Simulation summary

When orthorhombic Cs1 H1 Po1 in #38 is calculated with PET-MAD-S 1.6 (machine-learned potential), the volume per atom is 37.5 Å³ per atom. We ran r2SCAN on hexagonal Na1 O4 P1 Sr1 in #169 and found that its modulus of rigidity (G) is 33 GPa and its Young modulus is 83 GPa. When YSnBi in Cmcm is calculated with r²SCAN+rVV10, the bare intraband plasma frequency ħω_p is 5.43 eV, the minimum Drude plasma frequency over polarization directions is 2.89 eV, the energy of the lowest plasmon mode is 14.19 eV, the −ε_1/ε_2 at 633 nm is 0.12, the solar absorptance of an opaque sample is 37 % and the visible light transmittance of a 10 nm film is 26 %. We ran HSE06 on a Te vacancy (VTe) in tetragonal F2 Sr2 Te1 in #139 (remark: further charges may be stable) and found that its transition level ε(2+/+) measured from the VBM is 1.60 eV, its transition level ε(2+/+) measured down from the CBM is 1.52 eV, its transition level ε(+/0) measured from the VBM is 2.24 eV and its transition level ε(+/0) measured down from the CBM is 0.88 eV. We ran r²SCAN+rVV10 on LiAgIn2Te4 in I-42m and found that its effective mass of conduction electrons within the a–b plane is 0.14 m_e and its electron effective mass along c is 0.16 m_e. When orthorhombic In4 S3 in #58 (T = 300 K) is calculated with r²SCAN+rVV10, the median free path ℓ of the phonons that carry heat is 19 nm, the median group velocity of heat-carrying phonons is 1.5 km/s and the thermal-conductivity-weighted median phonon lifetime is 13 ps. When monoclinic Al3 La2 Rh2 in #12 is calculated with r2SCAN, the number of 3p electrons per aluminum atom in filled states is 2.0 and the occupied Al 3p band centre relative to E_F is -2.82 eV. When Bi5Cu2O12 in C2/m is calculated with r2SCAN, the volume per atom is 13.4 Å³ per atom. When a H interstitial (H_i) in monoclinic O8 Sr2 Ti3 in #12 (growth conditions most conducive to defect formation) is calculated with r²SCAN with HSE06 band edges, the defect formation energy at mid-gap is -0.01 eV. When trigonal Li1 Pd2 Sn2 in #164 is calculated with r2SCAN, the spectral reflectance R(λ) at 450 nm is 58 %, the spectral reflectance R(λ) at 550 nm is 52 %, the spectral reflectance R(λ) at 633 nm is 51 % and the spectral reflectance R(λ) at 650 nm is 51 %. We ran r²SCAN+D4 on a rhombohedral Cd2 Hg1 O3(10-10) slab in #166 (thickness t = 3.9 Å) and found that its electron work function is 5.02 eV. We ran r²SCAN+rVV10 with HSE06 band edges on P63/mmc WSe2(0001) on R-3m Bi2Te3(0001) and found that its barrier height for electrons going from Bi2Te3 to WSe2 is 1.39 eV. We ran r2SCAN on hexagonal Ni2 Pd1 Sc3 Sn3 in #189 (remark: metallic, and in good metals electrons carry most of the heat) and found that its ratio of bulk to shear moduli (K/G) is 2.04, its compressional wave velocity is 5.11 km/s, its transverse elastic wave velocity v_t is 2.78 km/s, its mean acoustic wave velocity is 3.10 km/s, its θ_D is 350 K and its minimal lattice thermal conductivity (k_min) is 0.85 W m⁻¹ K⁻¹. We ran r²SCAN with HSE06 band edges on a Ba vacancy (VBa) in orthorhombic Ba1 O3 Sr2 in #71 (growth conditions most conducive to defect formation) and found that its defect formation energy at mid-gap is 0.30 eV. We ran PET-MAD-S 1.6 (machine-learned potential) on orthorhombic ordered Mg0.25Hg0.25Zn0.5Te in #38 and found that its bulk modulus B is 42 GPa. When rhombohedral Au1 Co3 Sn6 in #166 is calculated with PET-OMat-S (machine-learned potential), the volume per atom is 19.9 Å³ per atom. When a vertical MoxW1−xSe2 (x = 0.75)/HfSeS heterostructure of monolayers is calculated with r²SCAN+rVV10 with HSE06 band edges (remark: this method failed a lab check: barrier for holes), the barrier height for holes going from HfSeS to Mo0.75W0.25Se2 is -0.584 eV. When orthorhombic Ru1 Ta1 Te4 in #31 is calculated with r²SCAN+rVV10, the bulk modulus B is 42 GPa. We ran r2SCAN on monoclinic Au2 Ba2 In1 in #15 and found that its ρλ product along the least favorable axis is 31.3 ×10⁻¹⁶ Ω m². When an orthorhombic B3 Co1 Nb1(010) slab in #63 is calculated with r2SCAN, the E_ad (intact CH4, r2SCAN) is -0.07 eV. We ran CHGNet 0.3.0 (machine-learned potential) on Zr5WZn2 in I4/mmm (-2% biaxial strain in the (110) plane) and found that its volume per atom is 19.9 Å³ per atom. When tetragonal C2 Cu1 Rb1 in #131 is calculated with LDA, the ΔH_f is 0.41 eV/atom. When Cl3 Hg1 Tl1 (Pnma) is measured, a = 9.16, b = 4.355, c = 14.04 Å (powder X-ray diffraction, on the paper's own axes). We ran r²SCAN-L on orthorhombic Cl3 Hg1 Tl1 in #62 and found that its a-axis lattice constant is 9.197 Å, its b lattice parameter is 4.384 Å and its lattice parameter c is 14.158 Å. In experiments on BaSe (Fm-3m), the bulk modulus is 36 GPa (NaCl type, mean cation polyhedral modulus, equals crystal's by symmetry). When rock-salt BaSe in Fm-3m is calculated with optB88-vdW, the bulk modulus B is 39 GPa.